## TiCrRhGa (F-43m, No. 216)
r2SCAN results
4s-projected electron count per Ga site in the occupied bands: 1.2
EF-referenced center of mass of the occupied Ga 4s partial DOS: -7.92 eV
4p-projected electron count per Ga site in the occupied bands: 2.6
EF-referenced center of mass of the occupied Ga 4p partial DOS: -3.76 eV

## Pu3F8 (Pm-3m, No. 221)
r2SCAN+U results
R(450 nm): 8 %
R(550 nm): 6 %
R(633 nm): 6 %
R(650 nm): 6 %

## C10H10FNO3S (P-1, No. 2)
r2SCAN + SOC results
SOC-induced valence-band spin splitting: 0.00 meV
linear-in-k valence-band spin-splitting parameter: 0.00 eV Å
energy separation of the spin-split conduction bands: 0.00 meV
CB spin-splitting coefficient α: 0.00 eV Å

## La2Pd2Si (Immm, No. 71)
r2SCAN results
theoretical VBM–CBM gap: 0.00 eV

## TlH2SCl (Pmma, No. 51)
r2SCAN+rVV10 results
6s-projected electron count per Tl site in the occupied bands: 2.0
centroid of the occupied Tl 6s PDOS (E_VBM = 0): -3.58 eV
6p-projected electron count per Tl site in the occupied bands: 0.7
1s-projected electron count per H site in the occupied bands: 0.6
centroid of the occupied H 1s PDOS (E_VBM = 0): -5.62 eV
3p-projected electron count per S site in the occupied bands: 4.4

## zinc(II) oxide, complex formed by a Na-for-Zn substitution and Li at an interstitial site
PBE0 results
remark: a level of Na_Zn may be missing
binding energy of the complex for (Na_Zn–Li_i)^{0} formed from Na_Zn^{-} + Li_i^{+} (positive means attraction): 0.66 eV

## K(110) deposited on Sr-terminated SrHfO3(010) (orthorhombic perovskite structure)
r2SCAN+rVV10 results
remark: this method failed a lab check: a work of adhesion's change between two substrates
work of separation: 0.37 J/m2
work of adhesion (limited to the metal's work of cohesion): 0.26 J/m2
equilibrium wetting angle θeq: 0 deg

## Ti3InN (Cmcm, No. 63)
r2SCAN results
3d-projected electron count per Ti site in the occupied bands: 2.8
EF-referenced center of mass of the occupied Ti 3d partial DOS: -1.86 eV
5s-projected electron count per In site in the occupied bands: 1.2
EF-referenced center of mass of the occupied In 5s partial DOS: -6.25 eV
5p-projected electron count per In site in the occupied bands: 2.6
EF-referenced center of mass of the occupied In 5p partial DOS: -2.47 eV

## YCuAl5 (P4/mmm)
BLYP results
enthalpy of formation: -0.34 eV/atom

## Hf(0001) [P63/mmc]/InGaN2(010) [Pmc21] [wurtzite (10-10)] interface
r2SCAN+rVV10 results
minimum distance across the interface d_min: 2.03 Å
interface dipole: 0.18 eV

## HfSiC2 (P63mc, No. 186), 5 GPa
DD-r2SCANH results
theoretical minimum direct band gap: 1.797 eV

## InSbO4 (P21/c), at 300 K
r2SCAN results
frequency ω at which the normalized cumulative κL reaches 50%: 81 1/cm
frequency ω at which the normalized cumulative κL reaches 90%: 195 1/cm

## Ce5SmN6 (C2/m, No. 12)
r2SCAN results
V/N: 16.3 Å³/atom

## Ga2AlB2As5 (Cm), Ge substituting for B (site 1 of 2), 1 in 12
LDA results
remark: doubtful: it includes the strain energy of another functional's geometry
substitution energy: 0.07 eV

## LiMgAlH6 (P42nm, No. 102)
r2SCAN results
electric field gradient Vzz at Li: -0.02 ×10²¹ V/m²
Li-site field-gradient asymmetry parameter: 0.27
Li NQCC (absolute value): 0.019 MHz
Li NQR frequency ν_NQR (highest line): 0.010 MHz
electric field gradient Vzz at Mg: -0.58 ×10²¹ V/m²
Mg-site field-gradient asymmetry parameter: 0.67

## Bi3GaO (Pm-3m)
rev-vdW-DF2 results
theoretical VBM–CBM gap: 0.00 eV

## Cu2CrSiSe4 (I-42m, No. 121)
PBEsol results
enthalpy of formation: -0.22 eV/atom

## RaRu(SO4)2 (P-3, No. 147)
HSE06 results
theoretical VBM–CBM gap: 4.02 eV

## monoclinic Cu2GeS3 (Cc), -3% biaxial strain in the (100) plane, other dimensions held
PBEsol results
effective mass of electrons: 0.10 m_0

## SrCuSeF (P4/nmm)
PBEsol results
remark: doubtful
directionally averaged hole effective mass (harmonic mean): 0.603 m_0

## Nb2MnSe4 (C2/m), spins alternating (001) planes
PBEsol results
density of states within about 0.4 eV of the Fermi energy: 0.477 states/eV per atom
maximum atom-resolved spin moment: 3.677 μ_B
E − EFM (FM-initialized reference): -22.99 meV per Mn atom

## AgZnVO4 (I-4, No. 82), Nd-for-Ag substitution
r2SCAN with HSE06 band edges results
remark: further charges may be stable
300 K emission peak width (FWHM) for capture of a VBM hole by the +1 charge state: 0.51 eV

## ordered Hf0.5Ti0.5O2 (I-4m2, No. 119)
r2SCAN results
mean Bader atomic volume of hafnium: 10.2 Å^3
mean Bader atomic volume of titanium: 7.0 Å^3
mean Bader atomic volume of oxygen: 14.8 Å^3

## UPd2Al3 (P6/mmm)
r2SCAN results
enthalpy of formation: -0.72 eV/atom

## CeNCl (R-3m, No. 166)
HSE06 results
theoretical minimum direct band gap: 2.24 eV
theoretical band gap including spin-orbit coupling: 2.13 eV

## Mn2Co3NiAu2N (Fmm2, No. 42), (001) biaxial strain, ε = -2.25%
r2SCAN results
density of states within about 0.2 eV of the Fermi energy: 0.523 states/eV per atom
electron spin polarization in an energy window around EF: -22.26 %
maximum atom-resolved spin moment: 3.289 μ_B
E_strained − E_unstrained: 9.558 meV/atom
mean in-plane normal stress in the tension-positive convention: -6.092 GPa

## cubic diamond (carbon)
revPBE+D3 results
aggregate shear modulus: 534 GPa
orientation-averaged Young's modulus: 1141 GPa
Poisson's ratio of a randomly oriented polycrystal: 0.0690
elastic constant C11: 1069 GPa
elastic constant C12: 127 GPa
elastic constant C13: 127 GPa
experiment: shear modulus 532.6 GPa (diamond, single crystal, GHz-ultrasonic interferometry), Young's modulus 1000 GPa (diamond), Poisson's ratio 0.07 (diamond, indenter), C11 1076 GPa (diamond, 300 K), C12 125 GPa (diamond, 300 K)

## Tl2AgCrBr6 (P21/c)
r2SCAN+U+rVV10 results
mean Bader charge on thallium atoms: 0.72 e
mean Bader charge on silver atoms: 0.58 e
mean Bader charge on chromium atoms: 1.48 e
mean Bader charge on bromine atoms: -0.58 e

## Cd3Zn4Se7 (R3m), -1% biaxial strain in the (0001) plane
r2SCAN+D4 results
theoretical minimum direct band gap: 1.205 eV

## palladium monosilicide (P4/nmm, No. 129)
r2SCAN results
lightness (L*): 74
CIE a*: 2
b*: -9
CIELAB chroma: 9

## SrPdAsO6 (P312, No. 149)
r2SCAN results
elastic tensor component C11: 228 GPa
elastic tensor component C12: 118 GPa
elastic tensor component C13: 64.2 GPa
elastic tensor component C33: 130 GPa
elastic tensor component C44: 43.7 GPa
elastic tensor component C15: -20.0 GPa

## Cs3In3(PO4)4 (C2/c, No. 15)
HSE06 results
theoretical minimum direct band gap: 5.21 eV
theoretical band gap including spin-orbit coupling: 5.19 eV